Computed values

Ba2SrTeO6 in #148 was studied in r2SCAN with spin–orbit coupling, where its valence-band spin splitting equals 0.00 meV, its spin-splitting parameter α of the valence band equals 0.00 eV Å, its conduction band spin-splitting energy equals 0.00 meV and its conduction-band spin-splitting coefficient α equals 0.00 eV Å.

Within r2SCAN, LaAlSi2 in #164 is found to have an atomic volume of 21.7 Å³/atom. As measured, it has a volume of 21.80 Å³/atom (diffraction).

SrHf2Pt2 in #139 was studied in r2SCAN, where its mean Bader basin volume V_Bader of Sr equals 19.2 Å3, its mean Bader basin volume V_Bader of Hf equals 16.3 Å3 and its mean Bader basin volume V_Bader of Pt equals 32.5 Å3.

lanthanum orthoborate in #160 was studied in r2SCAN shifted to the HSE06 gap, where its no(589 nm) equals 1.91 and its c-axis refractive index at 589 nm equals 1.82. Experiment gives LaBO3 (Pnma) a refractive index of 1.882 (at 589 nm, greatest principal value) and a refractive index of 1.8 (at 589 nm, least principal value).